DFT results

r2SCAN predicts that Pd₂CoTi₃ in P4/mmm has a shear modulus of 48.5 GPa, a Young's modulus of 132 GPa, a Poisson ratio of 0.36, a density of 7.73 g/cm³, a hydrostatic bulk modulus of 152 GPa and a universal anisotropy index of 0.70.
optB88-vdW gives SnK₂Br₄(100) surface in C2/m (6.2 Å thick film) a surface ionization energy of 5.13 eV.
r2SCAN+rVV10 predicts that BaSr2CdBr8 in P2/m has an electrons per atom (filled shells, Ba 5p) of 6.0, a band centre from the valence band top (filled shells, Ba 5p) of -11.15 eV, an electrons per atom (filled shells, Cd 4d) of 10, a band centre from the valence band top (filled shells, Cd 4d) of -6.93 eV, an electrons per atom (filled shells, Br 4p) of 5.8 and a band centre from the valence band top (filled shells, Br 4p) of -1.10 eV.
r2SCAN predicts that Li₆TeO₆ (lithium orthotellurate) in R3̄ has a formation energy of -1.96 eV per atom.
HSE06+SOC gives conduction-band electrons in TiP₂O₆F₂ in P3̄m1 a Seebeck coefficient at 900 K (doping 1e+18 per cm³) of -785 μV/K, a Seebeck coefficient at 900 K (doping 1e+19 per cm³) of -587 μV/K, a Seebeck coefficient at 900 K (doping 1e+20 per cm³) of -391 μV/K and a Seebeck coefficient at 900 K (doping 1e+21 per cm³) of -214 μV/K.
r2SCAN predicts that RuNb4S8 in P63/mmc has a mean Bader basin volume (Ru) of 14.0 Å³, a mean Bader basin volume (Nb) of 13.0 Å³ and a mean Bader basin volume (S) of 20.6 Å³.
r2SCAN predicts that RuSm₂Ge₂ in C2/m has a resistivity times mean free path along worst axis of 41.6 ×10⁻¹⁶ Ω m² and a spin polarisation of current of 23 %.
r2SCAN gives the (01-14) surface of Ti3Ta2C4 in P-3m1 a work function of 3.95 eV.
r2SCAN+U gives HgMoO4 in P-1 a volume of 13.7 Å³ per atom. Experimentally, HgMoO4 (C2/c) has a volume of 13.58 Å³/atom (diffraction).
WC predicts that double perovskite MoFePb₂O₆ (fixed Ba₂FeMoO₆ cell) has a magnetic moment of 0.40 μB per atom.
HSE06 predicts that Sr(BF4)(PF6) in P-62m has a calculated least direct gap of 10.11 eV and a calculated band gap with spin-orbit coupling of 10.10 eV.
r2SCAN gives RhVNb in Imma a plasma frequency of 3.15 eV, a rms Fermi velocity of 2.50 ×10⁵ m/s, a resistivity times mean free path of 13.5 ×10⁻¹⁶ Ω m², a lowest plasma frequency of 2.56 eV, a highest plasma frequency of 3.42 eV and a resistivity times mean free path along best axis of 11.2 ×10⁻¹⁶ Ω m².
r2SCAN gives CmAtO5 in C2/c a formation energy of -1.33 eV per atom.
rVV10 gives Sn₃CuO₄ in Amm2 a lowest optical phonon at the zone centre (negative if imaginary) of 64.42 cm⁻¹.
r2SCAN gives TaHfC₂ in P4/mmm a shear modulus of 221 GPa and a Young's modulus of 531 GPa. As measured, TaHfC2 (alloy, Fm-3m) has a Young's modulus of 559.3 GPa.
r2SCAN+rVV10 gives NbV3Se2S6 in Pmm2 a mean Bader basin volume (Nb) of 12.1 Å³, a mean Bader basin volume (V) of 9.3 Å³, a mean Bader basin volume (Se) of 25.3 Å³ and a mean Bader basin volume (S) of 23.0 Å³.